{"compound": "La2Zn4Ga3Sn", "space_group": "C222", "system": "Sr substituting for La, 1 in 6", "method": "r2SCAN", "lattice parameter a [Å]": 6.182, "unit cell dimension b [Å]": 6.185, "unit cell dimension c [Å]": 10.72, "mean dopant-site bond length (CN = 17) [Å]": 3.431, "change in average atomic volume [%]": 0.467}
{"compound": "trigonal Pd2In3", "space_group": "P-3m1", "expt.": "a = 4.537, c = 5.508 Å", "method": "MS2", "lattice parameter a [Å]": 4.528, "unit cell dimension c [Å]": 5.536}
{"compound": "orthorhombic Ga5AlN6", "space_group": "Cmmm", "method": "r2SCAN", "lattice parameter a [Å]": 4.189, "unit cell dimension b [Å]": 12.58, "unit cell dimension c [Å]": 4.188, "density ρ [g cm⁻³]": 6.916, "mean distance to the closest neighbouring atom [Å]": 2.081, "minimum distance from Al to its nearest neighbors [Å]": 2.049}
{"compound": "ZrTiN2", "space_group": "P3m1", "method": "r2SCAN", "lattice parameter a [Å]": 3.131, "unit cell dimension c [Å]": 15.28, "density ρ [g cm⁻³]": 6.415, "mean distance to the closest neighbouring atom [Å]": 2.195}